First-principles data

DFT (r2SCAN) predicts that Y3PdGa3 (C2/m) has a real part ε1 of the complex permittivity for 633 nm light of -2.8 and an ε″(633 nm) of 13.
DFT (r2SCAN) gives the manganese iridium tin boride Mn2Ir5SnB2 (P4/mbm) an EFG Vzz (B) of 0.37 ×10²¹ V/m², a modulus of the boron nuclear quadrupole coupling e²Qq/h of 0.368 MHz and a highest ν_NQR(B) of 0.188 MHz.
DFT (r2SCAN) predicts that intermetallic TiV5Mo2 (I4/mmm) has a Ti magnetic moment of 0.57 μ_B and a Mo magnetic moment of -0.20 μ_B.
DFT (r2SCAN) predicts that RhSnTe (P21/c) has an elastic modulus c46 of -21.4 GPa.
DFT (PBEsol) predicts that zinc-blende GaAs (F-43m) (+1.2% uniaxial strain along [111]) has an energy relative to the unstrained structure of 1.128 meV atom⁻¹ and a longitudinal stress in uniaxial tension (+) or compression (−) of 1.548 GPa.
DFT (r2SCAN) gives intermetallic TaNb2Sn (Ama2) a K0 of 178 GPa.
DFT (r2SCAN) gives HfNbC (P3m1) a crystal density of 10.40 g/cc, an E_compound − E_competing phases of 97 meV atom⁻¹, an atomisation energy per atom of 7.44 eV per atom and a density of states at the Fermi energy of 0.63 per eV per atom.
DFT (r2SCAN) gives the barium gallium selenide BaGa2Se4 (I4/m) a lowest zone-center optical phonon frequency (negative if imaginary) of -52.87 cm^-1.
r2SCAN+rVV10 gives amorphous Sn60Ga21Al19 oxide (remark: a learned potential made the glass) a volumetric mass density of 5.89 g/cc.
r2SCAN + SOC gives ordered Mg0.125Cd0.875Te (F-43m) an intrinsic σ/τ at 600 K of 4.9e-05 ×10¹⁸ per Ω m s and an intrinsic σ/τ at 900 K of 0.0037 ×10¹⁸ per Ω m s.
DFT (r2SCAN) predicts that the tantalum gallium carbide Ta3Ga2C (P4_132) has a ħω_p (intraband, unscreened) of 2.09 eV, a lowest plasmon frequency of 20.12 eV, an αs (opaque sample) of 44 %, a VLT (10 nm film) of 19 % and an average imaginary part of the interband relative permittivity (800–2500 nm) of 36.
DFT (r2SCAN) predicts that the cobalt nickel silicide CoNi3Si8 (Pm-3m) (300 K) has a median heat-carrier MFP of 36 nm, a v_median of heat-carrying phonons of 4.1 km s⁻¹ and a median phonon lifetime (heat-carrying modes) of 8.9 ps.
r2SCAN+D3(BJ) gives H4GeNBr3 (R3) (in the H4GeNCl3 lattice) a lowest photon energy hν with α ≥ 10 μm⁻¹ of 2.177 eV, a spectral reflectance at 589 nm of 23.68 %, a n at 589 nm of 2.873, an Im(ñ) at 589 nm of 0.241, a n at 193 nm of 1.897 and an Im(ñ) at 193 nm of 0.783.
r2SCAN+rVV10 with HSE06 band edges predicts that a thulium dopant on a cadmium site in magnesium cadmium zinc selenide MgCdZn2Se4 (I-42m) (remark: 4f levels left out) has a trap level Et − Ev (+1/0) of 2.40 eV and a trap depth Ec − Et (+1/0) of 0.03 eV.
DFT (r2SCAN) predicts that the copper aluminum sulfide CuAl2S4 (Fd-3m) has an increase in Raman shift of the highest-energy Raman-allowed mode under a linear compression of 1% of 15.7 cm^-1.
In the lab, MnPt3 (Pm-3m) shows a volume of 14.83 Å³/atom (diffraction). DFT (r2SCAN) predicts that L12 MnPt3 (Pm-3m) has a volume per atom of 14.9 Å³/atom.
r2SCAN+rVV10 gives NbS2Br2 (P-1) (300 K) a grain-interior phonon thermal conductivity parallel to a at 100 nm grain size of 4.8 W/(m·K), a single-grain lattice thermal conductivity κl (b axis, 100 nm grain) of 4.8 W/(m·K) and a phonon thermal conductivity in the c direction inside one 100 nm grain of 1.2 W/(m·K).
hybrid DFT (HSE06) predicts that PdGeSe3 (C2/m) has a calculated min. direct gap of 1.75 eV and a bandgap calculated with spin–orbit coupling (SOC) of 1.63 eV.
r2SCAN+rVV10 gives the iron cobalt germanide Fe3CoGe2 (P3m1) a maximum local moment m_max of 2.91 μ_B, a saturation magnetic polarisation Js of 1.35 T, a magnitude of the spin polarisation P at the Fermi energy of 17 % and an energy of the lowest non-ferromagnetic order relative to the ferromagnetic state of 46 meV per magnetic atom.
DFT (r2SCAN) predicts that the calcium yttrium oxide CaY2O2 (I4/mmm) has a crystal density of 3.15 g/cc, an E_compound − E_competing phases of 71 meV atom⁻¹, an atomisation energy per atom of 5.71 eV per atom and a density of states at the Fermi energy of 0.57 per eV per atom.
DFT (r2SCAN) gives SrB2O4 (Pbcn) a modulus of the boron nuclear quadrupole coupling e²Qq/h of 2.50 MHz and a highest ν_NQR(B) of 1.31 MHz.
DFT (r2SCAN) predicts that the hafnium manganese silicide HfMnSi (P4/nmm) has a density of electronic states at εF of 0.52 per eV per atom.
DFT (r2SCAN) gives potassium lithium sulfate (P31c) a largest component of the Pockels tensor of 1.35 pm/V, a max. electro-optic FOM (n³r) of 4.38 pm/V and a maximum electro-optic figure of merit n³r/ε (ε along the field) of 0.84 pm/V.
DFT (PBEsol) gives Au2GeSe3 (Cc) a calculated electronic band gap of 0.47 eV.
r2SCAN+rVV10 gives intermetallic AuInBi (C2/m) an average QTAIM atomic volume of Au of 26.3 Å3, an average QTAIM atomic volume of In of 20.9 Å3 and an average QTAIM atomic volume of Bi of 30.4 Å3.
hybrid DFT (HSE06) gives the aluminum 2p3/2 core state in C54 RuAl2 an electron binding energy with the valence band edge Ev taken as zero of 72.66 eV.
DFT (r2SCAN) predicts that the strontium indium aluminum oxide Sr2InAlO5 (Pbcm) has a magnetic moment of 0.00 Bohr magnetons per atom.
DFT (r2SCAN) predicts that Sr2NiSbN (P4/mmm) has a ħω_p (intraband, unscreened) of 4.30 eV, a minimum Drude plasma frequency over polarization directions of 0.90 eV, a lowest plasmon frequency of 9.71 eV, an interband threshold energy Eib of 0.82 eV and an αs (opaque sample) of 55 %.
DFT (r2SCAN) gives Pd2InSi (Pmmn) a per-atom electron population of the occupied Si(3p) states of 2.6 and a centroid of the occupied Si 3p PDOS (EF = 0) of -4.29 eV.
DFT (r2SCAN) predicts that Heusler ScCu2Al has a minimum over directions of the phonon-limited resistivity ρ at 300 K (r2SCAN, with SOC correction if any) of 13.55 uOhm cm.
r2SCAN with HSE06's shift gives non-crystalline TaHfLaWOx (Ta:Hf:La:W = 50:24:20:6) (remark: a learned potential made the glass) a calculated E_Tauc of 4.677 eV and a refractive index n at λ = 633 nm of 2.066.
r2SCAN+U gives the magnesium manganese tungsten oxide MgMn2WO6 (P2_1/c) a maximum phonon wavenumber of 816 cm^-1, a ⟨ωph⟩ of 345 cm^-1, a Debye temperature θD from the average phonon frequency of 662 K, a max. phononic bandgap width of 55 cm^-1, a phonon zero-point energy EZP of 64.2 meV atom⁻¹ and a specific heat cv at 298 K of 0.468 J/(g K).